Computed values

When unstrained K4ZnAs2 (R-3m) is measured, a = 5.753, c = 26.866 Å (293 K, diffraction).
Task: estimate the PBEsol result for K4ZnAs2 [R-3m, rhombohedral] (-1% biaxial strain in the (0001) plane).
Answer: a 5.631 Å, c-axis lattice parameter 26.81 Å, mass per unit volume 2.515 g/cm^3, mean nearest-neighbour distance 2.891 Å, shortest bond length from Zn to its first coordination sphere 2.291 Å and first-shell Zn bond distance (max.) 2.291 Å

Task: estimate the PBE result for B substituting for Si (site 2 of 4) in GeSi4 [R-3m] (1 in 24).
Answer: a 3.867 Å, c-axis lattice parameter 47.45 Å, average distance from the dopant site to its 4 nearest neighbors 2.092 Å and volumetric strain based on volume per atom -3.030 %